DFT results

crystal	symmetry	system	measured	functional	result
LaPdPb	P-62m	-	-	r2SCAN	phonon-limited resistivity at 300 K along the best direction in r2SCAN 38.71 μΩ cm
F₆FeSc	Fm3̄m	-	-	r2SCAN	volume 15 Å³/atom
Al₃As₂Sb	I4̄m2	-	-	LDA	volume 24 Å³/atom
BrCdNO₃	Cc	-	-	r²SCAN+rVV10	theoretical least direct gap 3.47 eV
low quartz (silica)	-	+1% biaxial strain in the (0001) plane	-	PET-OMAD-S (machine-learned potential)	energy relative to the unstrained cell 0.680 meV/atom; mean in-plane stress, positive in tension 0.822 GPa
Al₅GaN₆	P3m1	-	-	LDA	theoretical widest gap near the Fermi level 3.674 eV; theoretical gap between filled and empty levels 3.674 eV
CuAuIn2Te4	P-421m	-	-	r²SCAN+rVV10	density 6.66 g/cm³; cohesive energy 3.20 eV/atom
Mn4CoCuGa2	Pmn21	-	-	r2SCAN	net moment 0.0 μB/atom
NiPt	R3̄m	-	Ni0.5Pt0.5 (alloy, Fm-3m): ordered moment 0.28 μB (for Ni, magnetic diffuse neutron scattering)	LDA	density of states within about 0.2 eV of the Fermi level 1.659 states/eV per atom; spin polarisation near the Fermi level -61.62 %; largest spin moment on one atom 0.764 μB
H₆IrLi₂Tl	R3̄	-	-	r²SCAN+rVV10	density 6.00 g/cm³; cohesive energy 3.03 eV/atom
bulk Janus 3R-MoSSe	-	isolated sheet, 4 layers	-	SevenNet-l3i5+D3(BJ) (machine-learned potential)	cleavage energy 0.6 J/m2
BiSbSeTe₂	-	isolated sheet	-	PBE+rVV10L	electron affinity 4.6 eV
Au₂GaLaSi	I4mm	-	-	r2SCAN	density 10.36 g/cm³; energy above competing phases -21 meV/atom; cohesive energy 4.38 eV/atom; states at Fermi level 0.34 per eV per atom
CaC2	I4/mmm	at 10 GPa	-	PBEsol	theoretical smallest direct gap 1.776 eV
Cs₂F₆PdZn	Fm3̄m	-	-	r2SCAN	theoretical least direct gap 1.73 eV
F₆KMgRh	F4̄3m	-	-	HSE06	theoretical band gap 4.1 eV
TaMo2	P-3m1	-	-	r2SCAN	theoretical band gap 0.0 eV
Co₂Na₃O₅	C2/m	-	-	r²SCAN+U	volume 10 Å³/atom
LiRhSi₄Y₄	P2₁/m	-	-	r2SCAN	largest atomic moment 0.23 μB; magnetisation 0.07 T; size of the spin polarisation at Fermi level 7 %; lead of parallel spins over the best other order 3 meV per magnetic atom
alpha-hafnium	-	-	C33 197 GPa (hcp, single crystal), C44 55.7 GPa, Poisson's ratio 0.26 (hcp, 298 K), longitudinal speed of sound 3671 m/s, transverse speed of sound 2 km/s (hcp), Debye temperature 252 K (99.96% purity)	PBEsol	elastic constant C33 205.7 GPa; elastic constant C44 51.33 GPa; Poisson's ratio (Hill average) 0.292; longitudinal speed of sound in a polycrystal 3.707 km/s; transverse speed of sound in a polycrystal 2.010 km/s; elastic Debye temperature 240.0 K
pre-perovskite lead titanate	I4/m	-	-	r2SCAN	theoretical band gap 2.6 eV
Br₄MnRb₂	I4/mmm	-	-	r²SCAN+U	density 3.70 g/cm³; energy above competing phases 7 meV/atom
orthorhombic sodium perchlorate	Cmcm	-	volume 13.58 Å³/atom (diffraction)	PBE0	volume 14 Å³/atom
Cs2KLuF6	Fm-3m	-	-	r2SCAN	density 4.80 g/cm³; energy above competing phases -22 meV/atom; cohesive energy 4.77 eV/atom